First-principles data

According to r²SCAN, LiCuZnAl<sub>2</sub>Se<sub>2</sub>S<sub>3</sub> [C222<sub>1</sub>] has a density of 3.62 g/cm³, an energy above competing phases of 59 meV/atom and a cohesive energy of 3.85 eV/atom. At the r2SCAN+D3(BJ)-ATM level, a sheet of MoSSe [Pmmn] (2 layers) shows a cleavage energy of 0.32 J/m2. At the r2SCAN+U shifted to the HSE06 gap level, RbRaUO<sub>4</sub> [I4mm] shows a refractive index at long wavelengths of 1.90, an electronic permittivity of 3.61, a refractive index at 589 nm of 1.93, a birefringence at long wavelengths of 0.074, a birefringence at 589 nm of 0.076 and a Abbe number of 37. According to r2SCAN+rVV10, Ga2TeSeS [Cc] (for T = 600 K) has a lattice thermal conductivity within one 100 nm grain (a) of 1.4 W/(m K), a lattice thermal conductivity within one 100 nm grain (b) of 1.2 W/(m K) and a lattice thermal conductivity within one 100 nm grain (c) of 1.9 W/(m K). According to r²SCAN, Li<sub>5</sub>Cu [P4/mmm] has a lowest optical phonon at the zone centre (negative if imaginary) of 68.08 cm⁻¹. According to r2SCAN+U, Ca<sub>3</sub>MnO<sub>4</sub> [C2/m] (remark: without LO-TO splitting) has a highest zone-center phonon of 495 cm-1. At the r2SCAN with HSE06 band edges level, the Cu<sub>i</sub> defect in 2H delafossite CuAlO<sub>2</sub> (growth conditions giving the lowest defect formation energy) shows a formation energy with Fermi level at valence band top (charge +1) of 1.93 eV. At the r²SCAN level, Li<sub>4</sub>GeO<sub>4</sub> [Cmcm] shows a rms displacement along one axis at 298 K (Li) of 0.101 Å, a rms displacement along one axis at 298 K (Ge) of 0.064 Å and a rms displacement along one axis at 298 K (O) of 0.082 Å. According to r²SCAN, Pd<sub>4</sub>Ag<sub>2</sub>Au<sub>5</sub> [P-1] has an electrons per atom (filled shells, Pd 4d) of 9.5, a band centre from the Fermi level (filled shells, Pd 4d) of -2.08 eV, an electrons per atom (filled shells, Ag 4d) of 9.8, a band centre from the Fermi level (filled shells, Ag 4d) of -4.37 eV, an electrons per atom (filled shells, Au 5d) of 9.7 and a band centre from the Fermi level (filled shells, Au 5d) of -4.09 eV. At the r²SCAN level, RbSn [I41/acd] shows an electrons per atom (filled shells, Rb 4p) of 6.0, a band centre from the valence band top (filled shells, Rb 4p) of -12.47 eV, an electrons per atom (filled shells, Sn 5s) of 1.6, a band centre from the valence band top (filled shells, Sn 5s) of -6.17 eV, an electrons per atom (filled shells, Sn 5p) of 3.0 and a band centre from the valence band top (filled shells, Sn 5p) of -1.32 eV. According to r²SCAN, wurtz-stannite Li<sub>2</sub>CdGeS<sub>4</sub> has an energy above hull of 0.0 meV/atom, a cohesive energy of 3.49 eV/atom and a density of 3.18 g/cm³. According to r²SCAN, Co<sub>2</sub>TiGa [I4/mmm] has a volume of 12.3 Å³/atom. In the lab, Co2TiGa (Fm-3m) shows a volume of 12.50 Å³/atom (diffraction). According to r²SCAN, Np<sub>2</sub>H<sub>4</sub>S [R-3m] has a sizes of spin moments (with spin-orbit coupling, Np) of 3.01 μB. At the HSE level, a (001)-oriented BaTi<sub>2</sub>O<sub>5</sub> surface [Pnma] (outermost layer O, subsurface Ba, from the bulk band edges) shows a surface electron affinity of 2.73 eV. According to r2SCAN+rVV10 with HSE06 band edges, the N<sub>S</sub> defect in Tl<sub>2</sub>SiS<sub>3</sub> [P-1] (atomic position 2i: 0.48, 0.75, 1.0) (remark: further charges may be stable) has a zero phonon line (electron capture at charge 0) of 2.17 eV, a relaxation energy (electron capture at charge 0) of 0.56 eV, a mean phonon energy (electron capture at charge 0) of 55 meV, a classical barrier to nonradiative capture (electron capture at charge 0) of 1.15 eV, an emission peak if radiative (electron capture at charge 0) of 1.61 eV and an emission width at 300 K (electron capture at charge 0) of 0.47 eV. According to r²SCAN, Ta6WMo [I4/mmm] has an elastic constant (C11) of 301 GPa, an elastic constant (C12) of 197 GPa, an elastic constant (C13) of 174 GPa, an elastic constant (C33) of 301 GPa, an elastic constant (C44) of 49.6 GPa and an elastic constant (C66) of 60.8 GPa. At the r2SCAN+rVV10 level, C<sub>6</sub>H<sub>4</sub>Cl<sub>2</sub>N<sub>2</sub>NiS [Pmma] (remark: without LO-TO splitting) shows a highest zone-center phonon of 3228 cm-1. At the r2SCAN with spin–orbit coupling level, Mn2CoAu [P4/mmm] shows a magnetic anisotropy constant of -10.2 MJ/m³ and a magnetic anisotropy energy of -1.2 meV per magnetic atom. According to r2SCAN+U, Ba<sub>2</sub>CoO<sub>4</sub> [Pnma] has a formation energy of -2.26 eV/atom. According to r²SCAN, CsK<sub>2</sub>Ho(PO<sub>4</sub>)<sub>2</sub> [P-3m1] has a field gradient Vzz (Cs) of -0.22 ×10²¹ V/m², a field gradient's asymmetry (Cs) of 0.00, a quadrupole coupling size (Cs) of 0.018 MHz, a highest NQR line (Cs) of 0.004 MHz, a field gradient Vzz (K) of -0.098 ×10²¹ V/m² and a field gradient's asymmetry (K) of 0.00. At the r²SCAN level, LiNi6Si4 [P-6m2] shows a formation energy of -0.49 eV/atom. At the r²SCAN level, Ce<sub>2</sub>IrPdGe<sub>4</sub> [Amm2] shows a formation energy of -0.83 eV/atom. At the r2SCAN+rVV10 level, Nb2S9 [P-1] (at 600 K) shows a frequency below which heat is carried in 100 nm grains (50%) of 43 cm-1 and a frequency below which heat is carried in 100 nm grains (90%) of 115 cm-1. At the r²SCAN level, Mg<sub>2</sub>GeO<sub>4</sub> [Imma] shows a nearest neighbours (Ge–O) of 1.85 Å and a nearest neighbours (Mg–O) of 1.94 Å. At the r²SCAN level, Mg<sub>3</sub>PdBi [P2<sub>1</sub>/m] shows an absorption of a small sphere in water (400 to 700 nm) of 14 μm²/μm³ and an absorption of a small sphere in water (700 to 1350 nm) of 5.2 μm²/μm³. According to r²SCAN, GeSiSe<sub>3</sub> [Imma] has a density of 4.34 g/cm³, an energy above competing phases of 366 meV/atom, a cohesive energy of 3.27 eV/atom and a states at Fermi level of 0.23 per eV per atom. At the r2SCAN+rVV10 level, a (100)-oriented CaRhGa<sub>3</sub> surface [I4mm] (10.5-Å-thick slab) shows a surface energy of 1.23 J/m2. According to r²SCAN, Ti<sub>4</sub>CoNi [P4/mmm] has a mean interband ε2 from 800 to 2500 nm of 40. At the HSE level, a (001)-oriented TaAlB surface [Cmcm] (6.2-Å-thick slab) shows a work function of 4.23 eV. According to r²SCAN, NiPtSi<sub>2</sub> [P2<sub>1</sub>/m] (evaluated at temperature T = 300 K) (remark: metallic, and in good metals electrons carry most of the heat; the lattice part leaves out scattering by electrons, so may be too high) has an electronic thermal conductivity by Wiedemann Franz at 300 K of 34 W/(m K), a lattice thermal conductivity of 5.7 W/(m K), an isotopically pure lattice thermal conductivity of 5.7 W/(m K), a lattice thermal conductivity in 100 nm grains of 3.5 W/(m K), a lattice thermal diffusivity of 2.1 mm²/s, an isochoric heat capacity of 2.73 MJ/(m³ K) and a heat capacity weighted anharmonic linewidth percent of frequency of 1.7. According to r2SCAN+U, Cu2Cr2O7 [C2/c] has a theoretical band gap of 0.06 eV. At the GGA-PBEsol level, TaW<sub>3</sub>Mo<sub>3</sub>Al [R3] (constrained to the TaNb<sub>3</sub>Mo<sub>3</sub>Al lattice) shows a resistivity at 300 K of 57.2 μΩ cm.